## Ir5Ni in P-6m2, no. 187
PET-OMat-S (machine-learned potential) results
lowest optical phonon at the zone centre (negative if imaginary): 49.52 cm⁻¹

## TmPm2Tl3Se6 in C2/m, no. 12
r2SCAN+rVV10 results
energy of formation: -1.6 eV/atom

## AlAu2Ti3 in P4/mmm, no. 123
r2SCAN meta-GGA results
unscreened plasma energy of free electrons: 4.61 eV
least unscreened plasma energy over polarisations: 3.00 eV
lowest plasmon: 12.85 eV
sunlight absorbed by an opaque piece: 42 %
daylight through a 10 nm film: 25 %
width of hyperbolic range: 0.00 eV

## RhNiY2 in Fm-3m, no. 225
r2SCAN meta-GGA results
density: 7.18 g/cm³
energy above competing phases: 34 meV/atom
cohesive energy: 5.17 eV/atom
states at Fermi level: 0.53 per eV per atom

## Rb(H2SeO3)(HSeO3) in P212121
HSE06+D3 results
volume: 13 Å³/atom
measured: volume = 13.84 Å³/atom (diffraction)

## SnCuTi2 in P4/mmm, no. 123
DFT (PBEsol) results
lowest optical phonon at the zone centre (negative if imaginary): 132.2 cm⁻¹
resistivity from phonons at 300 K (in the basal plane): 18.71 μΩ cm
resistivity from phonons at 300 K (along c): 45.64 μΩ cm
electron-phonon coupling constant λ: 0.397
electrons' mean free path at 300 K: 4.235 nm

## Al2Ag2TeS3 in C2, no. 5, V_Ag center, growth conditions giving the lowest defect formation energy
r2SCAN with HSE06 band edges results
remark: further charges may be stable
formation energy with Fermi level in mid gap: 0.19 eV

## melilite-type ZnBa2Ge2OS6, for T = 600 K
r2SCAN meta-GGA results
frequency below which heat is carried (50%): 31 cm-1
frequency below which heat is carried (90%): 81 cm-1

## Pt2TeSe3 in C2/m, no. 12
r2SCAN+rVV10 results
field gradient Vzz (Te): -11.0 ×10²¹ V/m²
field gradient's asymmetry (Te): 0.06

## Al16Pd7Sc6 in Fm-3m, no. 225
r2SCAN meta-GGA results
states at the Fermi level per eV per atom of its element (Sc 3d): 1.13
states at the Fermi level per eV per atom of its element (Pd 4d): 0.18
states at the Fermi level per eV per atom of its element (Al 3p): 0.26

## Pt7CaSb2P2 in I4/mmm, no. 139
r2SCAN meta-GGA results
calculated band gap: 0.0 eV

## SnCdGeAsP in P1, no. 1
HSE06 + spin-orbit coupling results
undoped carriers of each sign (300 K): 3.3e+18 per cm³
undoped carriers of each sign (600 K): 1.5e+19 per cm³
undoped carriers of each sign (900 K): 3.5e+19 per cm³

## CaTlTeBr in R3m, no. 160
r2SCAN+rVV10 shifted to the HSE06 gap results
refractive index at 589 nm (across c): 2.61
refractive index at 589 nm (along c): 2.63

## NaSeBr4 in P-1
r2SCAN+rVV10 results
energy above hull: 58 meV/atom
cohesive energy: 2.27 eV/atom
density: 3.90 g/cm³

## KCe(CO3)(PO4) in P21
r2SCAN meta-GGA results
field gradient Vzz (C): 2.84 ×10²¹ V/m²
field gradient's asymmetry (C): 0.49
field gradient Vzz (P): -0.84 ×10²¹ V/m²
field gradient's asymmetry (P): 0.29

## NiF2(100) (P42/mnm) grown on Mg2Si(110) (Fm-3m)
r2SCAN+rVV10 results
work of separation: 1.64 J/m²
shortest distance across: 1.91 Å
interface dipole: 1.39 eV